Calculated properties

With r2SCAN, we obtain for L12 FePd3 (Pm-3m, no. 221) a heat of formation of -0.2 eV per atom. Experiment gives it a formation enthalpy of -63.99 kJ/mol (high-temperature direct synthesis calorimetry).

Calculations on the Cd(0001)–B-terminated aluminium diboride-type ScB2(11−21) interface with r²SCAN+rVV10 yield a separation work of 1.77 J/m^2, a metal–substrate work of adhesion Wa (not exceeding 2σ_metal) of 0.92 J/m^2, a contact angle of 0 deg and an interfacial spacing d of 1.77 angstrom.

With r2SCAN, we obtain for Au1 Ir1 Zn2 (P4/mmm, no. 123) an avg. Bader vol. (Ir) of 18.6 Å3, an avg. Bader vol. (Au) of 18.1 Å3 and an avg. Bader vol. (Zn) of 10.4 Å3.

Calculations on Au1 K2 P1 (Cmcm, no. 63) with r²SCAN+rVV10 yield a number of 3p electrons per potassium atom in filled states of 6.0, an occupied K 3p band center relative to the valence band maximum of -14.80 eV, a number of 5d electrons per gold atom in filled states of 9.7, an occupied Au 5d band center relative to the valence band maximum of -4.06 eV, a number of 3p electrons per phosphorus atom in filled states of 4.5 and an occupied P 3p band center relative to the valence band maximum of -1.78 eV.

Calculations on Ni3 S4 (Fd-3m, no. 227) with r2SCAN yield a slope of ω(P) for the highest-energy phonon of 7.3 cm-1/GPa, a Grüneisen parameter of the highest-frequency mode of 1.78, a lowest mode Grüneisen constant from 50 cm-1 upwards of 0.6 and a bulk modulus B of 99 GPa.

With r2SCAN, we obtain for quaternary Heusler MnCoNiAl a logarithmic derivative of the magnetic moment with respect to volume of 0.33 and an inverse volume compressibility of 181 GPa.

Calculations on Sc substituting for Zr (Sc_{Zr}) (site 1 of 2) in Mg1 Sn1 Zr6 (P-6m2, no. 187) (1 in 18) with SevenNet-0 (machine-learned potential) yield an energy of substitution of -0.1 eV.

Calculations on B1 Bi2 O5 (Cmc21, no. 36) with r2SCAN yield a number of 6s electrons per bismuth atom in filled states of 1.7, an occupied Bi 6s band center relative to the Fermi level of -8.40 eV, a number of 6p electrons per bismuth atom in filled states of 1.2, an occupied Bi 6p band center relative to the Fermi level of -4.18 eV, a number of 2p electrons per boron atom in filled states of 1.0 and an occupied B 2p band center relative to the Fermi level of -4.72 eV.

Calculations on La2 Ni1 S5 Ti1 (Cmc21, no. 36) with r2SCAN yield a bulk modulus B0 of 82 GPa.

Calculations on Pt1 S2 Te2 Ti1 (P3m1, no. 156) (on the lattice of SnPtS2Te2) with rVV10 yield a calculated energy band gap of 0.0 eV.

Calculations on Ag1 Ga1 P2 Se6 (P-31c, no. 163) with r²SCAN+rVV10 shifted to the HSE06 gap yield a real part of the refractive index at 589 nm with the electric field perpendicular to c of 3.65 and a real part of the refractive index for E ∥ c at 589 nm of 2.81.

Calculations on Ba4 Np1 O12 Pu3 (R-3, no. 148) with r²SCAN+U yield a magnetic moment of 0.5 μB per atom.